Cs3Sb7 (R3m) | HSE06 hybrid DFT | calculated energy gap: 1.10 eV
α-alane (AlH3) | HSE06@PBE | calculated energy gap: 3.63 eV; vs measured: optical gap = 3.72 eV (powder, UV-vis diffuse reflectance absorption edge)
CuCd2(PO4)2 (P-1, #2) | DFT (PBE) | calculated energy gap: 1.01 eV
Na2CdIrO4 (C2/m, #12) | HSE06 hybrid DFT | calculated energy gap: 1.22 eV
MoSiO5 (Cc, #9) | HSE06 hybrid DFT | calculated energy gap: 3.65 eV
LuTi3H8 (Pm-3m) | DFT (PBE) | calculated energy gap: 0.00 eV
Ac2MgSiAs (P4/nmm, #129) | r2SCAN meta-GGA | calculated energy gap: 0.00 eV
half-Heusler NaMgP | HSE06 hybrid DFT | calculated energy gap: 2.36 eV
ScTc (Pm-3m, #221) | r2SCAN meta-GGA | calculated energy gap: 0.00 eV
Bi2Sb2Se3Te3 (Pm, #6) | HSE06@PBE | calculated energy gap: 0.30 eV
K2HfSe3 (C2/m, #12) | DD-r2SCANH with spin-orbit coupling | calculated energy gap: 3.25 eV
Sc2Si (P63/mmc, #194), on the lattice of Sc2Al | r2SCAN meta-GGA | calculated energy gap: 0.00 eV